crystal	space group	system	functional	result	experiment
V2MoO8	Cm	-	r2SCAN and r2SCAN+rVV10	RI for light linearly polarised in the direction θ = 4° (from z), φ = 0° (from x) 1.983; refractive index for light polarized along the b axis 2.543; RI for light linearly polarised in the direction θ = 86° (from z), φ = 180° (from x) 2.608	-
hexagonal Ti2At3Cl3	P-62m	-	r2SCAN+rVV10	mean Bader charge on titanium atoms 1.64 e; mean Bader charge on astatine atoms -0.43 e; mean Bader charge on chlorine atoms -0.66 e	-
rhombohedral BiCuSeTe	R-3m	2D form, 2 monolayers	LDA	CBM depth below vacuum 4.84 eV	-
monoclinic TaCrO4	P2/c	-	HSE06, on the structure from r2SCAN+U, of the electrons alone, at long wavelengths	index of refraction 2.232; n_max − n_min 0.078	-
monoclinic Cu2Pd8Nb	C2/m	-	r2SCAN	hyperbolic window width 0.00 eV; mean imaginary dielectric constant ε₂ due to interband transitions at wavelengths of 800 to 2500 nm 64	-
rhombohedral Al2Ga3N4P	R3m	-	PBEsol	volume 12.5 Å³ per atom	-
trigonal V2YK2RbO8	P-3m1	-	r2SCAN	conduction-band density-of-states effective mass 2.8 m₀; conduction band effective density of states N_c at 300 K 1.1e+20 per cm³; spacing of the two lowest CBs 0.00 eV; hole effective mass m_h* 3.5 m₀; m_dh* 10 m₀; effective density of states for holes at T = 300 K 8e+20 per cm³	-
rhombohedral Cr2NiGeO6	R3	-	r2SCAN+U	magnetic moment 0.40 μB/atom	-
tetragonal ordered Mg0.5Zn0.5Ru	P4mm	-	r2SCAN	ħω_p 2.55 eV; rms band velocity at the Fermi level 3.66 ×10⁵ m/s; figure of merit ρ_0λ 36.5 ×10⁻¹⁶ Ω m²; minimum plasma energy ħω_p 1.59 eV; ħω_p (max) 2.91 eV; resistivity–mean free path product along the best axis 27.7 ×10⁻¹⁶ Ω m²	-
cubic Zn4RuSc	F-43m	-	r2SCAN	interband part of Im ε(ω) at a photon energy of 3 eV 24; interband part of Im ε(ω) at a photon energy of 5 eV 6.8	-
monoclinic IrTi2O5	C2/m	-	r2SCAN	lattice constant a 9.803 Å; unit cell dimension b 3.954 Å; c-axis lattice parameter 9.757 Å; mass density 6.462 g/cc; nearest-neighbor distance averaged over all atoms 1.951 Å; cell angle beta (conventional cell) 90.37 degrees	-
orthorhombic AlHg2LiO4	Pma2	-	HSE06	theoretical minimum direct band gap 3.30 eV	-
hexagonal BiAgCa	P-62m	-	r2SCAN+rVV10	electronic DOS at the Fermi energy 0.005 per eV per atom	-
monoclinic SnRh2Sr2	C2/c	-	r2SCAN	second-order elastic constant C46 3.8 GPa	-
P42/mnm GeO2(101) on P21/c La2Si2O7(001)	-	-	r2SCAN+rVV10	work of separation (WoS) 1.74 J m⁻²; closest atomic contact across the interface 1.83 Å; interface dipole 0.756 eV	-
tetragonal Nd2Sb	I4/mmm	121Sb Mössbauer effect	r2SCAN+rVV10	chemical isomer shift of antimony with respect to InSb 1.65 mm/s	-
chalcopyrite CdSiSb2	-	-	PBEsol	heat of formation 0.09 eV/atom	-
rhombohedral ThOHF	R-3m	-	SevenNet-0+D3(BJ) (machine-learned potential)	isotropic shear modulus μ (Hill approximation) 12.92 GPa; aggregate Young's modulus Y (VRH) 35.98 GPa; second-order elastic constant C11 162.1 GPa; second-order elastic constant C12 122.3 GPa; second-order elastic constant C13 6.41 GPa; second-order elastic constant C33 50.75 GPa	-
CoBPO4(OH)2	P3121	-	r2SCAN+U	hole effective mass along c 20 m₀	-
triclinic VZnSF5	P-1	-	r2SCAN+U	second-order elastic constant C11 52.4 GPa; second-order elastic constant C12 16.5 GPa; second-order elastic constant C13 2.9 GPa; second-order elastic constant C22 61.9 GPa; second-order elastic constant C23 8.9 GPa; second-order elastic constant C33 22.8 GPa	-
tetragonal GdBa2O4	I4/mmm	-	r2SCAN	interband part of Im ε(ω) at a photon energy of 0.5 eV 0.76; interband part of Im ε(ω) at a photon energy of 0.75 eV 2.7; interband part of Im ε(ω) at a photon energy of 1 eV 3.9; interband part of Im ε(ω) at a photon energy of 1.25 eV 1.9; interband part of Im ε(ω) at a photon energy of 1.5 eV 5.0; interband part of Im ε(ω) at a photon energy of 2 eV 0.58	-
triclinic C2H6N4S	P-1	-	r2SCAN+rVV10	band gap pressure coefficient -134 meV/GPa; theoretical V(dE_g/dV) 1.60 eV; theoretical dE_g^dir/d ln V 1.62 eV; bulk modulus of elasticity 12.0 GPa	-
triclinic TbB3O6	P1	-	r2SCAN	volume 11.4 Å³ per atom	TbB3O6 (C2/c): volume 9.72 Å³/atom (293 K, diffraction)
orthorhombic Ga2GeSe4	Cccm	-	r2SCAN	theoretical energy gap 1.64 eV	-